DFT results

Cu2O2F (C2/c)
functional: r2SCAN
main component Vzz of the EFG tensor at Cu: -10.4 ×10²¹ V/m²
ηQ(Cu): 0.28
size of the Cu NMR quadrupolar coupling CQ: 55.2 MHz
highest Cu NQR frequency: 28.0 MHz
main component Vzz of the EFG tensor at O: -12.4 ×10²¹ V/m²
ηQ(O): 0.34

intermetallic Mg3Au2In (P-3m1)
functional: r2SCAN
middle principal plasma frequency normalised by the highest: 1
planar-surface αs: 18 %
light transmittance τv of a layer of thickness 200 nm under daylight illumination: 0.00 %
quasi-static Q_LSPR (−ε1/ε2) at 555 nm: 1.94
reflectance (555 nm): 82 %
reflectance difference between polarizations at 555 nm: 9 points

intermetallic NbNi5Zn2 (I4/mmm)
functional: r2SCAN
shear modulus μ: 90.2 GPa
Young's modulus: 235 GPa
Poisson ratio (ν): 0.30
density: 9.08 g/cc
incompressibility K: 195 GPa
universal elastic anisotropy index: 0.83

intermetallic TaPt (Pmma)
functional: r2SCAN
formation energy: -0.7 eV/atom

In3AsP2 (Cc)
functional: r²SCAN+rVV10
C46: -10.7 GPa

AgBSe2 (I-42d)
functional: LDA
calculated Eg^dir: 1.468 eV

HfMo2Al2 (P4/mbm)
functional: r2SCAN
DOS(EF) (with SOC): 0.31 per eV per atom

I4/mcm Nb5Si3(110) on P42/mnm MgF2(100)
functional: r²SCAN+rVV10
remark: this method failed a lab check: work of separation
W_sep: 0.77 J/m^2

In5AtBr4 (C2/m)
functional: r²SCAN+rVV10
In–Br nearest-neighbor distance: 2.97 angstrom
In–At nearest-neighbor distance: 3.41 angstrom

intermetallic CeMgNi4 (F-43m)
functional: r2SCAN
cell volume per atom: 14 Å³ per atom

ScAlAs2S8 (P-4)
functional: WC
electron effective mass: 0.75 m_0

intermetallic MgPtPd4 (Cmmm), neutral Pd vacancy defect (Vac_Pd) (site 1 of 2), calculated in a cell of 36 atoms
functional: r²SCAN+D3(BJ)-ATM
average DOS within approximately ±0.4 eV of the Fermi level: 0.870 states/eV per atom

Hf2ZrGeO8 (Pm)
functional: r2SCAN
directional harmonic mean hole mass ⟨1/mh*⟩⁻¹: 2.898 m_0

Hf4ZrTiS2Se10 (P1), +1% equibiaxial strain in (001)
functional: MACE-MPA-0+D3(BJ) (machine-learned potential)
cell volume per atom: 23 Å³ per atom

Ca2PN3 (Cmce)
functional: r2SCAN
formation energy relative to the convex hull: 0.0 meV atom⁻¹
atomisation energy per atom: 4.98 eV/atom
density: 3.38 g/cc

delafossite CoPdO2
functional: r²SCANh
lattice constant a: 2.820 angstrom
length of lattice vector c: 17.678 angstrom
observed: a = 2.83, c = 17.745 Å (3R delafossite, powder X-ray diffraction)

K2MgCr2O8·2H2O (P-1)
functional: r2SCAN
C11: 94.3 GPa
C12: 31.3 GPa
C13: 18.1 GPa
C22: 80.3 GPa
C23: 22.6 GPa
C33: 77.4 GPa

Nd2Pd3Ge5 (neodymium palladium germanide) (Ibam)
functional: r2SCAN
N_5d(EF) of Nd in states/(eV·Nd atom): 0.33
N_4d(EF) of Pd in states/(eV·Pd atom): 0.21
N_4s(EF) of Ge in states/(eV·Ge atom): 0.067
N_4p(EF) of Ge in states/(eV·Ge atom): 0.23

Zr2CN (P4/mmm)
functional: r2SCAN
Raman efficiency (strongest line): 0 ×10⁻⁹ per cm per sr
sum of the scattering efficiencies of all Raman lines: 0 ×10⁻⁹ per cm per sr

K2UPuSe4 (potassium uranium plutonium selenide) (P2/m)
functional: r²SCAN+rVV10
potassium 3p occupation number per atom: 6.0
occupied K 3p band centre relative to EF: -14.97 eV
uranium 6d occupation number per atom: 2.0
uranium 5f occupation number per atom: 3.1
occupied U 5f band centre relative to EF: -0.67 eV
plutonium 6d occupation number per atom: 1.9

Sr2SnS3 (strontium tin sulfide) (Immm), conduction electrons
functional: HSE06+SOC
absolute Seebeck coefficient S(T = 900 K) at doping level N = 1e+18 cm⁻³: -669 μV/K
absolute Seebeck coefficient S(T = 900 K) at doping level N = 1e+19 cm⁻³: -471 μV/K
absolute Seebeck coefficient S(T = 900 K) at doping level N = 1e+20 cm⁻³: -276 μV/K
absolute Seebeck coefficient S(T = 900 K) at doping level N = 1e+21 cm⁻³: -92 μV/K

AgCdAlTe3 (C2221)
functional: HSEsol
calculated Eg (direct): 1.83 eV
calculated E_gap with SO coupling: 1.59 eV
density: 5.61 g/cc
energy relative to the most stable decomposition products: 5 meV atom⁻¹

intermetallic Hf2Zr3Rh3 (Immm)
functional: r2SCAN
main component Vzz of the EFG tensor at Hf: 14.0 ×10²¹ V/m²
ηQ(Hf): 0.73
size of the Hf NMR quadrupolar coupling CQ: 1139 MHz
highest Hf NQR frequency: 230 MHz

intermetallic Sc3Ru2In3 (P-62m)
functional: r2SCAN
C11: 165 GPa
C12: 86.2 GPa
C13: 66.5 GPa
C33: 143 GPa
C44: 44.0 GPa